DFT results

PET-OMat-S (machine-learned potential) run on Au2GeSSe2 [Cmc21] (remark: doubtful: it relaxed to a cell whose proportions differ from the given one's by over 8%) finished: cell volume per atom = 31 A^3/atom
PBEsol+D3(BJ) run on ordered AgCl0.5I0.5 [I-42d] (remark: doubtful: it relaxed to a cell whose proportions differ from the given one's by over 8%) finished: cell volume per atom = 29 A^3/atom
DFT-r2SCAN run on Y3Co8Ga [R3m] finished: cell volume per atom = 15 A^3/atom
DFT-r2SCAN run on TaMo3 [P4/nmm] finished: cell volume per atom = 16 A^3/atom
DFT-r2SCAN run on LaCu2GaAl [I-4m2] finished: cell volume per atom = 18 A^3/atom
r2SCAN+rVV10 run on CrB4 (chromium tetraboride) [Immm], +1.6% biaxial strain in the (001) plane finished: cell volume per atom = 8 A^3/atom [experiment: unstrained CrB4 (Immm): volume 7.45 Å³/atom (diffraction)]
MS2 run on ordered Ba0.5Sr0.5HgP [P-3m1] finished: cell volume per atom = 27 A^3/atom
DFT-PBEsol run on Cu6BiSbSe8 [Amm2], +1.2% biaxial strain in the (001) plane finished: cell volume per atom = 23 A^3/atom
DFT-r2SCAN run on Cs2RbCaF5 [Immm] finished: cell volume per atom = 22 A^3/atom
r2SCAN+rVV10 run on RbAuBr5 [C2/c] finished: cell volume per atom = 32 A^3/atom
DFT (LDA) run on Sc3AsS2Se4 [Cm], +1.5% uniaxial strain along [010] finished: cell volume per atom = 21 A^3/atom
rVV10 run on SbSe2 [R-3m] (remark: doubtful: it relaxed to a cell whose proportions differ from the given one's by over 8%) finished: cell volume per atom = 27 A^3/atom
DFT-r2SCAN run on MgIrRuCoC [Pmm2], 4 + 4 superlattice finished: cell volume per atom = 12 A^3/atom
DFT-r2SCAN run on MgCu4Sb [F-43m] finished: cell volume per atom = 15 A^3/atom
MACE-MPA-0 (machine-learned potential) run on Pt3PdCoNiSi3Ge3 [Pm], 1 + 1 superlattice finished: cell volume per atom = 14 A^3/atom
DFT-PBEsol run on CdAl4SbAs3Se [Pm] finished: cell volume per atom = 25 A^3/atom